r2SCAN+rVV10 gives a film of hexagonal WN (10-12) on orthorhombic perovskite BaTiO3 (100) a closest atomic contact across the interface of 1.93 Å and a dipole potential step across the interface of -0.02 eV. DFT-r2SCAN gives Sn3GaRh4Sr2 (P-4m2, tetragonal) a shortest Rh–Ga bond length of 2.60 Å, a shortest Rh–Sn bond length of 2.60 Å and a shortest Sr–Sn bond length of 3.42 Å. SevenNet-0 (machine-learned potential) gives TiGa3AlO8 (Cm, monoclinic) a Voigt–Reuss–Hill shear modulus of 68.54 GPa, a Young's modulus (Voigt–Reuss–Hill average) of 178.4 GPa, a maximum zone-centre vibrational frequency of the computational cell of 746.0 1/cm, a ΔE_mix vs. C2/m Ga4TiO8 and C2/m Al4TiO8 of -0.799 meV atom⁻¹, a Hill-averaged Poisson ratio of 0.302 and an isotropic aggregate V_P of 7.193 km s⁻¹. DFT-HSE06 predicts that RbGaS2 (C2/c) has a calculated direct gap E_g^dir of 3.85 eV and a calculated band gap with SOC of 3.85 eV. r2SCAN+D3(BJ) predicts that C4H5N3O5 (P-1) (+1.5% biaxial strain in the (001) plane) has a mean atomic volume of 9.5 Å³ per atom. Measurements on unstrained C4H5N3O5 (P-1) find a volume of 9.84 Å³/atom (170 K, diffraction). r2SCAN + SOC predicts that electrons in Ge3TeSe2 (P3m1) (remark: The undoped crystal's own electrons and holes change the coefficient by 10 μV/K or more up to 10¹⁸ per cm³ at 600 K and up to 10¹⁹ at 900 K, and the second set's often at heavier doping and lower temperature too. Those values hang on the gap, and on giving electrons and holes the same relaxation time. r2SCAN usually makes a gap too narrow. HSE06 gives these bands a gap of 0.55 eV) has a (S²σ/τ)_max at T = 300 K subject to abs(S) ≥ 100 μV/K of 9.9 ×10¹⁰ W/(m K² s). DFT-r2SCAN gives the palmierite-type Nb2Ba3O8 (01-15) surface an E_surf of 0.63 J/m². DFT-r2SCAN predicts that AlFe2B2 MAB phase has a magnetic moment per atom of 0.60 μ_B/atom. Experiment gives it a net moment of 0.48 μB/atom (at 2 K, by magnetometry, on a single crystal). HSE12s predicts that Al3Rh2 (P-3m1, trigonal) has a mean atomic volume of 15.0 Å³ per atom. DFT-r2SCAN gives ScZnGe2 (I4/mmm) a scandium 3d density of states at the Fermi energy per eV per scandium atom of 0.35, a zinc 3d density of states at the Fermi energy per eV per zinc atom of 0.012, a germanium 4s density of states at the Fermi energy per eV per germanium atom of 0.037 and a germanium 4p density of states at the Fermi energy per eV per germanium atom of 0.32. DFT-r2SCAN predicts that SnAu11La (C2/m, monoclinic) has a D(E_F) of 0.29 per eV per atom. r2SCAN+rVV10 predicts that HgFrI3 (C2/m, monoclinic) has a shortest Hg–I bond length of 2.75 Å and a shortest Fr–I bond length of 3.94 Å. r2SCAN+rVV10 predicts that Cmcm ZrSi(001) on Fd-3m Lu2Sn2O7(110) (remark: this method failed a lab check: work of separation) has a work of separation of 2.07 J/m². DFT-r2SCAN gives Au3AgBa6 (P21/m, monoclinic) a mean atomic volume of 42.4 Å³ per atom. r2SCAN+rVV10 with HSE06 band edges gives MgBr2 on MoTeSe (remark: this method failed a lab check: barrier for holes) a valence band offset ΔE_v (positive if lower in the top layer) of 2.30 eV. r2SCAN+rVV10 predicts that a film of cubic Si (100) on tetragonal BaSe3 (001) has a work of separation of 1.14 J/m², a closest atomic contact across the interface of 2.33 Å and a dipole potential step across the interface of -0.00391 eV.